compound & space group & system & method & remark & result & lab value \\
\hline
Zr$_{2}$TaRu$_{3}$ & Cmmm & 99Ru nuclear gamma resonance (NGR) spectrum & r²SCAN & - & average Mössbauer isomer shift (IS) referenced to ruthenium metal -0.05 mm/s & - \\
RbNa$_{2}$GeF$_{8}$ & P2/m & - & HSE & - & largest magnitude of the magnetisation integrated over one F-centred atomic sphere 0.48 μB & - \\
CaLaNi$_{2}$ & Amm2 & - & r²SCAN & - & net magnetization 0.00 μ_B/atom & - \\
Ag2ZnNiF6 & P-1 & - & r2SCAN+U and HSE06 & - & frequency of the highest polar LO mode 503 1/cm & - \\
CsPbGaCl6 & P312 & - & GGA-PBEsol & - & lowest zone-centre optic mode frequency (negative when imaginary) -28.97 1/cm; ⟨ε$_{∞}$⟩ 2.971; orientationally averaged refractive index in the long-wavelength limit 1.724; signed birefringence (n$_{ε}$ − n$_{ω}$) -0.184 & - \\
NbVGa & Imma & - & r²SCAN & - & ⟨V$_{Bader}$⟩(Nb) 17.2 Å³; ⟨V$_{Bader}$⟩(V) 12.5 Å³; ⟨V$_{Bader}$⟩(Ga) 16.3 Å³ & - \\
GaAs0.4375Sb0.5625/In0.3125Al0.6875As on In0.3125Ga0.6875As(001) & - & - & HSE06+SOC & - & conduction-band offset (second layer minus the first layer) 0.215 eV; valence-band offset (first layer minus the second layer) 0.922 eV; calculated E$_{g}$(first layer) 0.752 eV; calculated E$_{g}$(second layer) 1.89 eV & - \\
CdScSbTe & R3m & - & GGA-PBEsol & - & conduction-band effective mass 0.48 m0 & - \\
BiFeO$_{3}$ & Pm & - & r²SCAN & - & Néel temperature T$_{N}$ 427 K; magnetic transition temperature from mean-field theory (MFT) 720 K; T$_{CW}$ -818 K; magnon bandwidth W 79 meV; maximum magnon propagation speed 32 km s⁻¹; lowest magnon velocity 12 km s⁻¹ & BiFeO3 (perovskite, R3c): Néel temperature 660 K (ceramic, minimum of longitudinal elastic constant at 10 MHz, ultrasonic pulse echo); BiFeO3 (R3c): highest magnon energy 72.5 meV (at 5 K, by inelastic neutron scattering, on co-aligned single crystals) \\
MnSeO$_{4}$·H$_{2}$O & C2/c & - & r2SCAN+U shifted to the HSE06 gap & - & n(589 nm) at 53° from c 1.68; n (E ∥ b, λ = 589 nm) 1.72; n(589 nm) at 27° from the a axis 1.78 & - \\
GdGaO$_{3}$ & R$\bar{3}$c & - & r2SCAN shifted to the HSE06 gap & - & ordinary index n$_{o}$ at 589 nm (E ⊥ c) 2.08; refractive index at 589 nm for light polarized along c 2.01 & - \\
LaNiP & P6$_{3}$/mmc & - & r²SCAN & - & shear modulus μ 48.3 GPa; Young modulus 127 GPa; Poisson's ratio σ 0.31; density 6.60 g cm⁻³; bulk modulus of elasticity 112 GPa; universal elastic anisotropy (A$_{U}$) 0.08 & - \\
Sn$_{4}$C & P2$_{1}$/m & - & r²SCAN & - & maximum local magnetic moment 0.10 μB; magnetization 0.00 T; absolute DOS spin polarization at E$_{F}$ 6 % & - \\
single-layer PtS$_{2}$ in contact with PtTe & - & - & r2SCAN+rVV10 & - & energy per unit area to separate the interface into unrelaxed slabs 0.333 J/m^2; sheet-to-surface distance 3.25 Å; work function Φ of the contact 4.77 eV; E$_{vac}$(with sheet) − E$_{vac}$(without sheet) 0.392 eV & - \\
AlVW$_{2}$O$_{8}$ & P2/c & - & r2SCAN+U shifted to the HSE06 gap & - & refractive index in the long-wavelength limit 2.43; high-frequency dielectric constant 5.88; real refractive index (589 nm) 2.59; double refraction at long wavelengths 0.073; Δn at 589 nm 0.335; photon energy hν at the 1 per micron onset of direct absorption 1.61 eV & - \\
Cu$_{2}$AlS$_{3}$ & Imm2 & - & r²SCAN & - & electron–phonon coupling constant λ 0.25; proportion of the total e-ph coupling strength λ carried by the three lowest-lying branches 36 %; T$_{c}$ 0.00 K; anisotropic superconducting transition temperature 0.00 K; γ (with electron-phonon mass enhancement) 10 mJ/(K² mol of formula units); N_↑(E$_{F}$) + N_↓(E$_{F}$) 0.58 per eV per atom & - \\
Ba$_{3}$FeSn$_{2}$O$_{9}$ & P$\bar{3}$m1 & - & r2SCAN+U & - & N(E$_{F}$) 0.082 per eV per atom & - \\
AsTe & C2 & - & r2SCAN+rVV10 shifted to the HSE06 gap & - & refractive index in the long-wavelength limit 3.70; high-frequency dielectric constant 13.7; real refractive index (589 nm) 4.80; double refraction at long wavelengths 1.386; Δn at 589 nm 2.585; photon energy hν at the 1 per micron onset of direct absorption 1.42 eV & - \\
BaZnP$_{2}$O$_{7}$ & P$\bar{1}$ & missing barium atom & r2SCAN with HSE06 band edges & further charges may be stable & zero-phonon line for electron capture in charge state -1 4.50 eV; reorganization energy for electron capture by the q = -1 defect 1.40 eV; avg. phonon energy (e⁻ capture at q = -1) 91 meV; classical barrier for nonradiative electron capture in the -1 charge state 1.72 eV; emission maximum assuming radiative electron capture by a center of charge -1 3.10 eV; photoluminescence linewidth at 300 K for recombination of a conduction-band electron with the defect in charge state -1 0.87 eV & - \\
rubidium potassium scandium chloride (RbK2ScCl6) & R-3 & uniaxial strain ∥ [11-20]: +1% & HSE & - & calculated E$_{g}$^dir 5.903 eV & - \\
Sc3SnCN & P-3m1 & - & r²SCAN & - & N quadrupolar coupling magnitude 0.066 MHz; N NQR frequency ν$_{NQR}$ (highest line) 0.050 MHz & - \\
Cu7Zn4Ga & P-1 & - & r²SCAN & - & EFG tensor eigenvalue V$_{zz}$ for Ga 1.91 ×10²¹ V/m²; Ga quadrupolar asymmetry parameter η$_{Q}$ 0.05; Ga quadrupolar coupling magnitude 7.91 MHz; Ga NQR frequency ν$_{NQR}$ (highest line) 3.96 MHz & - \\
Na$_{8}$ZnMn$_{2}$O$_{3}$F$_{8}$ & Cm & - & r2SCAN+U & - & bulk modulus 64 GPa & - \\
tetragonal spinel NiCr$_{2}$O$_{4}$ & - & nickel-site aluminum, on 1 of 4 sublattice sites & BEEF-vdW & doubtful: the cells may be in different spin or electronic states, so their differences needn't come from the stated change & density of states within about 0.4 eV of the Fermi energy 0.464 states/eV per atom; spin polarisation near the Fermi level 53.11 %; total spin magnetic moment of the cell 20.53 μB; highest spin magnetic moment among all atomic sites 2.780 μB & - \\
Al$_{7}$BN$_{8}$ & Cm & nitrogen-site carbon, 2a (0.42, 0, 0.67) & r2SCAN with HSE06 band edges & further charges may be stable & (3+/2+) defect level above the top of the valence band 0.70 eV; (3+/2+) defect level below the bottom of the conduction band 4.39 eV; (2+/0) defect level above the top of the valence band 1.26 eV; (2+/0) defect level below the bottom of the conduction band 3.83 eV; (0/−) defect level above the top of the valence band 2.05 eV; (0/−) defect level below the bottom of the conduction band 3.03 eV & - \\
Y$_{6}$As$_{2}$P$_{3}$Te & C2/m & - & GGA-PBEsol & - & θ$_{D}$ from elastic constants 375.8 K & - \\
tetragonal Zr$_{5}$Te$_{4}$(110) contact on orthorhombic Sr$_{2}$Si(001) & - & - & r2SCAN+rVV10 with HSE06 band edges & this method failed a lab check: a barrier's change between two metals on one substrate & electron injection barrier 0.58 eV; hole injection barrier 0.21 eV & - \\
Sr$_{2}$Ca$_{2}$IrO$_{6}$ & C2 & - & HSE & - & largest magnitude of the magnetisation integrated over one Ir-centred atomic sphere 0.51 μB & Sr2Ca2IrO6 (K4CdCl6-derived rhombohedral, R-3): ordered moment 0.66 μB (single crystal, for Ir, single-crystal neutron diffraction refinement) \\
LiFe6Ge5 & R-3m & (0001) surface & r²SCAN & - & specific surface energy 1.33 J/m^2 & - \\
NiCu3Ag2 & P-3m1 & -1% uniaxial strain along [0001] & r²SCAN & - & density of states within about 0.2 eV of the Fermi energy 0.446 states/eV per atom; elastic strain energy 0.598 meV/atom; applied uniaxial stress (σ > 0 for tension) -1.736 GPa & - \\
C8H18Cu2I2N2 & P21/c & - & r2SCAN+SOC & - & spin splitting ΔE$_{VB}$ 0.00 meV; valence-band spin-splitting coefficient α 0.00 eV Å; spin-splitting energy ΔE (CB) 0.00 meV; spin-splitting parameter α of the conduction band 0.00 eV Å & - \\
orthorhombic Ca$_{2}$Si & - & calcium-site praseodymium, Wyckoff 4c, x = 0.15, y = 0.25, z = 0.58 & r2SCAN with HSE06 band edges & further charges may be stable; 4f levels left out & (+/0) defect level above the top of the valence band 0.70 eV; (+/0) defect level below the bottom of the conduction band 0.01 eV & - \\